Simulation summary

According to PET-OMAD-S (machine-learned potential), B20 NiSi [P2<sub>1</sub>3] has a minimum optical phonon frequency ω<sub>min</sub> at the Γ point (imaginary modes negative) of 118.2 cm-1, a directionally averaged linear coefficient of thermal expansion (CTE) at room temperature of 14.70 ppm/°C, an average Grüneisen parameter at room temperature of 2.420, a C<sub>P</sub>(T = 300 K) of 46.08 J/(mol K) and a S_298.15 of 53.02 J/(mol K). Measurements on NiSi (Pnma) find a linear thermal expansion coefficient of 12 10⁻⁶/K (approximate average for polycrystalline thin film), a heat capacity of 46.3 J/(mol K) (290 to 373 K) and a standard entropy of 47.58 J/(mol K) (298.15 K, adiabatic calorimetry).
According to GGA-PBEsol, ordered Ga<sub>0.5</sub>Al<sub>0.5</sub>As [P2<sub>1</sub>/m] has a minimum optical phonon frequency ω<sub>min</sub> at the Γ point (imaginary modes negative) of 45.20 cm-1, a directionally averaged linear coefficient of thermal expansion (CTE) at room temperature of 5.614 ppm/°C, an average Grüneisen parameter at room temperature of 0.674, a C<sub>P</sub>(T = 300 K) of 45.74 J/(mol K) and a S_298.15 of 61.94 J/(mol K).
According to PET-OMAD-S (machine-learned potential), CsLiSe [P4/nmm] has a minimum optical phonon frequency ω<sub>min</sub> at the Γ point (imaginary modes negative) of 59.99 cm-1, a directionally averaged linear coefficient of thermal expansion (CTE) at room temperature of 28.31 ppm/°C, a linear thermal expansion coefficient perpendicular to the c axis at room temperature of 32.26 ppm/°C, a linear expansion coefficient α<sub>∥c</sub> at room temperature of 20.40 ppm/°C, an average Grüneisen parameter at room temperature of 1.228 and a C<sub>P</sub>(T = 300 K) of 72.69 J/(mol K).
At the GGA-PBEsol level, SnPtGe [F-43m] shows a minimum optical phonon frequency ω<sub>min</sub> at the Γ point (imaginary modes negative) of 139.0 cm-1, a directionally averaged linear coefficient of thermal expansion (CTE) at room temperature of 11.61 ppm/°C, an average Grüneisen parameter at room temperature of 2.047, a C<sub>P</sub>(T = 300 K) of 74.85 J/(mol K) and a S_298.15 of 124.62 J/(mol K).